Simulation summary

formula; symmetry; system; expt.; theory; remark; result
monoclinic Cu2SiS3; -; -; -; DFT-r2SCAN; -; "electron Fröhlich parameter α_e 0.215; polaron binding energy for electrons 11 meV; electron-polaron mass m_pol 0.30 mₑ; ⟨ħω_LO⟩ 49 meV"
NiWSi; Pnma; -; -; DFT-r2SCAN; -; "rigidity modulus 110 GPa; elastic modulus 291 GPa"
InNbTa4; C2/m; -; -; DFT-r2SCAN; -; "Im ε_inter at ħω = 3 eV 17; Im ε_inter at ħω = 5 eV 14"
W2SmCsO8; P-3m1; -; -; r²SCAN shifted to the HSE06 gap; -; "long-wavelength refractive index 1.70; electronic contribution to the dielectric constant 2.89; refractive index at 589 nm 1.73; long-wavelength Δn 0.038; birefringence Δn at 589 nm 0.040; Abbe no. 39"
InCeTl2Cl6; P21/c; -; -; r²SCAN+U; -; "energy above the ground-state hull 45 meV atom⁻¹; ρ 4.40 g cm⁻³"
In2Sr; P63/mmc; (0001)-oriented surface; -; r²SCAN+rVV10; -; γ_surf 0.86 J/m²
La2Cu3Ga4Sn; P-4m2; -; -; DFT-r2SCAN; -; "energy width ΔE of the hyperbolic window 0.00 eV; mean imaginary dielectric constant ε₂ due to interband transitions at wavelengths of 800 to 2500 nm 28"
Ni3Ca2O8; C2/m; -; -; r²SCAN+U+rVV10; -; "ρ 4.49 g cm⁻³; decomposition energy ΔE_d (compound minus competing phases) 35 meV atom⁻¹"
NbCo4Al5; P4/mmm; -; -; DFT-r2SCAN; doubtful: it includes the strain energy of another functional's geometry; heat of formation -0.53 eV/atom
C10H11ClO4S; P21; -; -; r²SCAN+rVV10; -; "electron occupation of the 2p subshell per carbon atom 2.8; carbon 2p band centre (filled states only, valence band top at zero) -4.37 eV; electron occupation of the 1s subshell per hydrogen atom 0.7; hydrogen 1s band centre (filled states only, valence band top at zero) -5.00 eV; electron occupation of the 2p subshell per oxygen atom 4.6; oxygen 2p band centre (filled states only, valence band top at zero) -3.45 eV"
Hf2SnN MAX phase; P63/mmc; (10-13) surface; -; DFT-r2SCAN; -; γ_surf 1.36 J/m²
MnGaNbO6; P42nm; -; -; r²SCAN+U; -; mean Mn spin moment together with the spin it induces in its surroundings 3 μB
TaAu2Cu; P4/mmm; -; -; DFT-r2SCAN; -; "length of lattice vector a 2.935 Å; unit-cell parameter c 7.384 Å; ρ 16.67 g cm⁻³; average nearest-neighbor distance 2.735 Å"
Sc7ZrV7O32C; Cm; (010)-oriented surface; -; DFT-r2SCAN; -; γ_surf 0.61 J/m²
ordered PbZr0.2Ti0.8O3; Cmm2; evaluated at temperature T = 300 K; -; DFT-r2SCAN; -; "lattice component of thermal conductivity (κ_l) 2.4 W/m-K; κ_lat without phonon-isotope scattering 2.4 W/m-K; κ_L at 100 nm grain size 2.0 W/m-K; lattice thermal diffusivity 0.94 mm²/s; isochoric volumetric heat capacity 2.52 MJ/(m³ K); heat-capacity-weighted anharmonic phonon linewidth as a percentage of frequency 5.3"
Cd2CaP2; P-3m1; -; band gap 1.58 eV (powder, photoluminescence); DFT-HSE06; -; calculated energy gap 1.52 eV
Ir2Ni5Co2; P-1; -; -; DFT-r2SCAN; -; "Co local moment 2.00 μB; Ir local moment 0.54 μB"
AlGa2N3; Cmc21; -; AlGa2N3 (alloy, P63mc): band gap 4.09 eV (film, photoluminescence peak); DFT-HSE06; -; calculated minimum direct band gap 3.86 eV
VTa8; I4/mmm; -; -; SevenNet-l3i5 (machine-learned potential); -; heat of formation 0.02 eV/atom
MgSrLi2Cl6; R3; -; -; DFT-r2SCAN; -; "ab-plane hole mass 12 mₑ; c-axis hole mass m_h,c 2.8 mₑ"
Bi2Ba5O2; P4/mmm; -; -; r²SCAN+rVV10; -; "per-axis rms displacement of Ba atoms from equilibrium at 298 K 0.133 Å; per-axis rms displacement of Bi atoms from equilibrium at 298 K 0.119 Å; per-axis rms displacement of O atoms from equilibrium at 298 K 0.119 Å"
Al2Ga5P4As3; R3m; -; -; rev-vdW-DF2; -; hole eff. mass (directional harmonic avg.) 0.188 mₑ
Hf6MnSn2; P-62m; -; -; DFT-r2SCAN; -; cell volume per atom 21.1 A^3/atom
Pb2Cl3F; C2/m; -; -; r²SCAN+rVV10; -; "electron mass 4° off the a-axis 0.43 mₑ; m_e* along b 0.93 mₑ; electron effective mass along a direction 4° from the reciprocal axis c* 3.0 mₑ"